Q: What does DFT-PBE give for Sc4Ir5In [R-3m]?
A: The mass density is 12.38 g/cc, the energy relative to the most stable decomposition products is -1 meV atom⁻¹, the E<sub>coh</sub> is 6.40 eV per atom and the N(E<sub>F</sub>) is 0.09 per eV per atom.

Q: What does DFT-PBE give for CuAu-type NaBi?
A: The atomic volume is 29.0 A^3/atom.

Task: estimate the HSE06@PBE result for zinc-blende ZnSe.
Answer: calculated E<sub>g</sub> 2.39 eV
Measurements on it find a band gap of 2.7 eV (bulk).

Task: estimate the r2SCAN+rVV10 result for orthorhombic Na<sub>2</sub>TlInBr<sub>4</sub> [Amm2].
Answer: atomic volume 29.6 A^3/atom

Task: estimate the DFT-r2SCAN result for tetragonal LaNi<sub>2</sub>B<sub>2</sub>C [I4/mmm].
Answer: G 70 GPa and Young's modulus E 184 GPa

Task: estimate the SevenNet-l3i5 (machine-learned potential) result for rhombohedral CaCAs<sub>2</sub> [R-3m] (remark: doubtful: it relaxed to a cell whose proportions differ from the given one's by over 8%).
Answer: lowest zone-center optical phonon frequency (negative if imaginary) 44.22 1/cm

Task: estimate the PBE+D3(BJ) result for cubic ZnO [F-43m].
Answer: atomic volume 12.1 A^3/atom
In the lab, ZnO (P63mc) shows a volume of 11.90 Å³/atom (298 K, diffraction).

Q: What does DFT-r2SCAN give for tetragonal Ta<sub>2</sub>WIr [P4/mmm]?
A: The lowest zone-center optical phonon frequency (negative if imaginary) is 109.8 1/cm.

Q: What does phonons alone in r2SCAN, at 300 K give for hexagonal Lu<sub>2</sub>PbC [P6<sub>3</sub>/mmc]?
A: The electron λ<sub>mfp</sub>(300 K) is 5.9 nm.

Q: What does DFT-r2SCAN give for Ag2FeIO6 [P21/c]?
A: The mass density is 7.14 g/cc, the energy relative to the most stable decomposition products is 101 meV atom⁻¹ and the E<sub>coh</sub> is 3.40 eV per atom.

Q: What does r2SCAN+rVV10 give for hexagonal Mn(OH)Br [P6<sub>3</sub>mc]?
A: The mass density is 4.37 g/cc, the energy relative to the most stable decomposition products is -4 meV atom⁻¹ and the E<sub>coh</sub> is 3.89 eV per atom.

Task: estimate the DFT-r2SCAN result for tetragonal Sr<sub>2</sub>HoNbO<sub>6</sub> [I4/m].
Answer: mass density 6.26 g/cc and energy relative to the most stable decomposition products 15 meV atom⁻¹

Task: estimate the DFT-r2SCAN result for beta-Li<sub>3</sub>Sb.
Answer: CBM effective mass 0.36 m_0

Q: What does DFT-PBE give for LaNiAs [P-6m2]?
A: The ΔE<sub>f</sub> is -1.06 eV per atom.

Task: estimate the r2SCAN+rVV10 result for AgMgInI6 [R3].
Answer: calculated E<sub>g</sub> (direct) 1.74 eV

Q: What does an optimally tuned hybrid give for trigonal Ca(OH)<sub>2</sub> [P-3m1]?
A: The calculated E<sub>g</sub> is 8.19 eV.

Task: estimate the r2SCAN+rVV10 result for orthorhombic HgUO<sub>4</sub> [Cmmm].
Answer: ΔE<sub>f</sub> -2.31 eV per atom

Q: What does DFT-r2SCAN give for Mg3CdO4 [Cmmm]?
A: The CBM effective mass is 0.32 m_0.

Q: What does DFT (LDA) give for tetragonal CoCu<sub>2</sub>Ga<sub>4</sub> [P4/mmm]?
A: The ΔE<sub>f</sub> is -0.14 eV per atom.

Task: estimate the r2SCAN+rVV10, from the optical spectrum result for monoclinic TaTe<sub>3</sub> [P2<sub>1</sub>/m].
Answer: intraband plasma frequency 3.38 eV

Task: estimate the DFT-r2SCAN result for orthorhombic LaWN<sub>3</sub> [Cmcm].
Answer: mass density 7.16 g/cc, energy relative to the most stable decomposition products 33 meV atom⁻¹ and E<sub>coh</sub> 6.44 eV per atom

Q: What does DFT-r2SCAN give for orthorhombic SrRh<sub>3</sub>Ge<sub>2</sub> [Imma]?
A: The total magnetic moment per atom is 0.00 Bohr magnetons per atom.

Task: estimate the DFT-r2SCAN result for hexagonal GdZnGa [P6<sub>3</sub>/mmc].
Answer: mass density 7.91 g/cc, energy relative to the most stable decomposition products 19 meV atom⁻¹, E<sub>coh</sub> 3.39 eV per atom and N(E<sub>F</sub>) 0.52 per eV per atom

Task: estimate the PBE+D3 result for monoclinic GeSi<sub>2</sub>N<sub>4</sub>(010) surface [P2<sub>1</sub>/m] (5.9 Å film).
Answer: calculated E<sub>g</sub> 1.61 eV

Q: What does mBJ give for KCdP [P4/nmm] (remark: doubtful)?
A: The hole conductivity effective mass (directional harmonic mean) is 0.702 m_0.

Task: estimate the a fit to the RPA's screening (on r2SCAN's bands) result for LiSe2Sm [No. 166].
Answer: range-separation parameter 1.20 Å⁻¹

Task: estimate the r2SCAN+rVV10 result for cubic CsH [Pm-3m].
Answer: mass density 2.95 g/cc, energy relative to the most stable decomposition products 356 meV atom⁻¹ and E<sub>coh</sub> 1.50 eV per atom
As measured, CsH (Fm-3m) has a cohesive energy of 82.7 kcal/mol, or 1.79 eV per atom (298 K). As measured, CsH (rock salt, Fm-3m) has a density of 3.41 g/cm³ (X-ray density).

Q: What does DFT-HSE06 give for cubic K<sub>2</sub>SnBr<sub>6</sub> [Fm-3m]?
A: The calculated E<sub>g</sub> is 2.26 eV.

Q: What does DFT-PBEsol give for wurtzite LiF [P6<sub>3</sub>mc]?
A: The total magnetic moment per atom is 0.00 Bohr magnetons per atom.

Task: estimate the r2SCAN, of the electrons alone, at long wavelengths result for MoO2Br2 [Cc].
Answer: birefringence Δn 0.263 and refractive index 2.308

Q: What does DFT-PBEsol give for Cs2Mo3Te3 [P-6m2]?
A: The ΔE<sub>f</sub> is -0.50 eV per atom.

Q: What does DFT-r2SCAN give for rhombohedral KBrO<sub>3</sub> [R3m]?
A: The total (electronic + ionic) dielectric constant is 6.3.
Experiment gives KBrO3 (R3m) a static permittivity of 7.3 (295 K, dielectric measurement at 2 MHz).